First-principles data

TiMn₃Pt₁₂ (space group P4/mmm, No. 123) | r²SCAN (remark: metallic, and in good metals electrons carry most of the heat) | Pugh ratio (K/G) 2.42 | vl 4.53 km s⁻¹ | transverse acoustic velocity 2.34 km s⁻¹ | Debye sound velocity vD 2.62 km s⁻¹ | Debye temperature 316 K | minimum phonon thermal conductivity 0.84 W/(m K)
Bi3ScS6 (space group R-3) | r2SCAN+rVV10 | Pugh ratio (K/G) 3.48 | vl 3.74 km s⁻¹ | transverse acoustic velocity 1.71 km s⁻¹ | Debye sound velocity vD 1.92 km s⁻¹ | Debye temperature 193 K | minimum phonon thermal conductivity 0.45 W/(m K)
Zr₆PdSb₂ (space group P6̄2m, No. 189) | r²SCAN (remark: metallic, and in good metals electrons carry most of the heat) | Pugh ratio (K/G) 1.90 | vl 5.24 km s⁻¹ | transverse acoustic velocity 2.92 km s⁻¹ | Debye sound velocity vD 3.25 km s⁻¹ | Debye temperature 345 K | minimum phonon thermal conductivity 0.79 W/(m K)
Ca₂HfO₄ (space group Pbca, No. 61) | r²SCAN | Pugh ratio (K/G) 2.03 | vl 6.38 km s⁻¹ | transverse acoustic velocity 3.48 km s⁻¹ | Debye sound velocity vD 3.88 km s⁻¹ | Debye temperature 482 K | minimum phonon thermal conductivity 1.3 W/(m K)
Ni8Pt2Si (space group C2/m) | r²SCAN (remark: metallic, and in good metals electrons carry most of the heat) | Pugh ratio (K/G) 2.82 | vl 5.37 km s⁻¹ | transverse acoustic velocity 2.63 km s⁻¹ | Debye sound velocity vD 2.96 km s⁻¹ | Debye temperature 391 K | minimum phonon thermal conductivity 1.2 W/(m K)
Mo3Te4 (space group R-3) | r²SCAN (remark: metallic, and in good metals electrons carry most of the heat) | Pugh ratio (K/G) 2.58 | vl 2.78 km s⁻¹ | transverse acoustic velocity 1.41 km s⁻¹ | Debye sound velocity vD 1.58 km s⁻¹ | Debye temperature 158 K | minimum phonon thermal conductivity 0.35 W/(m K)
ZrRhCuAl (space group F-43m) | r²SCAN (remark: metallic, and in good metals electrons carry most of the heat) | Pugh ratio (K/G) 4.89 | vl 5.21 km s⁻¹ | transverse acoustic velocity 2.09 km s⁻¹ | Debye sound velocity vD 2.36 km s⁻¹ | Debye temperature 283 K | minimum phonon thermal conductivity 0.84 W/(m K)
Pd₈Al₂S (space group C2/m, No. 12) | r²SCAN (remark: metallic, and in good metals electrons carry most of the heat) | Pugh ratio (K/G) 4.35 | vl 4.63 km s⁻¹ | transverse acoustic velocity 1.94 km s⁻¹ | Debye sound velocity vD 2.20 km s⁻¹ | Debye temperature 266 K | minimum phonon thermal conductivity 0.79 W/(m K)
BaCaFe₄O₇ (space group Cc, No. 9) | r2SCAN+U | Pugh ratio (K/G) 3.22 | vl 5.60 km s⁻¹ | transverse acoustic velocity 2.62 km s⁻¹ | Debye sound velocity vD 2.95 km s⁻¹ | Debye temperature 364 K | minimum phonon thermal conductivity 1.0 W/(m K)
CaLaY2Te4 (space group P2/m) | r2SCAN+rVV10 (remark: metallic, and in good metals electrons carry most of the heat) | Pugh ratio (K/G) 2.01 | vl 4.10 km s⁻¹ | transverse acoustic velocity 2.24 km s⁻¹ | Debye sound velocity vD 2.50 km s⁻¹ | Debye temperature 238 K | minimum phonon thermal conductivity 0.49 W/(m K)
Sc₂GeAt₂ (space group R3̄m, No. 166) | r2SCAN+rVV10 | Pugh ratio (K/G) 1.73 | vl 2.93 km s⁻¹ | transverse acoustic velocity 1.67 km s⁻¹ | Debye sound velocity vD 1.86 km s⁻¹ | Debye temperature 179 K | minimum phonon thermal conductivity 0.36 W/(m K)
Ca₃Ga₂As₄ (space group Pnnm, No. 58) | r²SCAN | Pugh ratio (K/G) 1.50 | vl 4.74 km s⁻¹ | transverse acoustic velocity 2.82 km s⁻¹ | Debye sound velocity vD 3.12 km s⁻¹ | Debye temperature 322 K | minimum phonon thermal conductivity 0.70 W/(m K)
Ca2ZnO3 (space group Cmc21) | r²SCAN | Pugh ratio (K/G) 3.12 | vl 6.30 km s⁻¹ | transverse acoustic velocity 2.98 km s⁻¹ | Debye sound velocity vD 3.36 km s⁻¹ | Debye temperature 408 K | minimum phonon thermal conductivity 1.1 W/(m K)
Mg₂ZnSb₂ (space group Ibam, No. 72) | r²SCAN (remark: metallic, and in good metals electrons carry most of the heat) | Pugh ratio (K/G) 2.07 | vl 4.01 km s⁻¹ | transverse acoustic velocity 2.17 km s⁻¹ | Debye sound velocity vD 2.42 km s⁻¹ | Debye temperature 250 K | minimum phonon thermal conductivity 0.56 W/(m K)
C₁₄H₁₁LiO₄ (space group P1̄, No. 2) | r2SCAN+rVV10 | Pugh ratio (K/G) 2.83 | vl 3.59 km s⁻¹ | transverse acoustic velocity 1.76 km s⁻¹ | Debye sound velocity vD 1.98 km s⁻¹ | Debye temperature 277 K | minimum phonon thermal conductivity 0.88 W/(m K)
C14H10CdN12S2 (space group P21/c) | r2SCAN+rVV10 | Pugh ratio (K/G) 2.40 | vl 3.66 km s⁻¹ | transverse acoustic velocity 1.90 km s⁻¹ | Debye sound velocity vD 2.12 km s⁻¹ | Debye temperature 281 K | minimum phonon thermal conductivity 0.82 W/(m K)
YZr4N6 (space group Cmcm) | r²SCAN (remark: metallic, and in good metals electrons carry most of the heat) | Pugh ratio (K/G) 1.70 | vl 7.80 km s⁻¹ | transverse acoustic velocity 4.48 km s⁻¹ | Debye sound velocity vD 4.97 km s⁻¹ | Debye temperature 634 K | minimum phonon thermal conductivity 1.7 W/(m K)
moganite-type AlPO4 (space group P2/c) | r²SCAN | Pugh ratio (K/G) 0.98 | vl 4.58 km s⁻¹ | transverse acoustic velocity 3.01 km s⁻¹ | Debye sound velocity vD 3.30 km s⁻¹ | Debye temperature 419 K | minimum phonon thermal conductivity 1.1 W/(m K) [expt.: AlPO4 (α-quartz type, P3121): longitudinal speed of sound = 5.29 km/s (298 K, Hill average from single-crystal constants, ultrasonic pulse), transverse speed of sound = 3.55 km/s (298 K, Hill average from single-crystal constants, ultrasonic pulse), Debye temperature = 492.5 K (298 K, from elastic constants, ultrasonic pulse)]
PbSnS3 (space group Pnma) | r2SCAN+rVV10 | Pugh ratio (K/G) 1.59 | vl 3.36 km s⁻¹ | transverse acoustic velocity 1.97 km s⁻¹ | Debye sound velocity vD 2.18 km s⁻¹ | Debye temperature 227 K | minimum phonon thermal conductivity 0.49 W/(m K)
NbIr5 (space group Cmmm) | r²SCAN (remark: metallic, and in good metals electrons carry most of the heat) | Pugh ratio (K/G) 1.64 | vl 5.60 km s⁻¹ | transverse acoustic velocity 3.25 km s⁻¹ | Debye sound velocity vD 3.60 km s⁻¹ | Debye temperature 438 K | minimum phonon thermal conductivity 1.1 W/(m K)
Nb4Mn5Al (space group P4/mmm) | r²SCAN (remark: metallic, and in good metals electrons carry most of the heat) | Pugh ratio (K/G) 2.05 | vl 6.09 km s⁻¹ | transverse acoustic velocity 3.31 km s⁻¹ | Debye sound velocity vD 3.69 km s⁻¹ | Debye temperature 449 K | minimum phonon thermal conductivity 1.2 W/(m K)
BaAgBi (space group P6₃/mmc, No. 194) | r2SCAN+rVV10 | Pugh ratio (K/G) 1.55 | vl 3.13 km s⁻¹ | transverse acoustic velocity 1.85 km s⁻¹ | Debye sound velocity vD 2.05 km s⁻¹ | Debye temperature 191 K | minimum phonon thermal conductivity 0.37 W/(m K) [expt.: Debye temperature = 173 K (single crystal, calorimetric, low-temperature Cp/T fit with T^3 and T^5 terms)]
Ba₂RhIrSi₂ (space group P4̄m2, No. 115) | r2SCAN+rVV10 (remark: metallic, and in good metals electrons carry most of the heat) | Pugh ratio (K/G) 1.55 | vl 3.30 km s⁻¹ | transverse acoustic velocity 1.94 km s⁻¹ | Debye sound velocity vD 2.15 km s⁻¹ | Debye temperature 212 K | minimum phonon thermal conductivity 0.44 W/(m K)
Sr2RuH6 (space group Fm-3m) | r²SCAN | Pugh ratio (K/G) 1.51 | vl 4.80 km s⁻¹ | transverse acoustic velocity 2.84 km s⁻¹ | Debye sound velocity vD 3.15 km s⁻¹ | Debye temperature 408 K | minimum phonon thermal conductivity 1.1 W/(m K)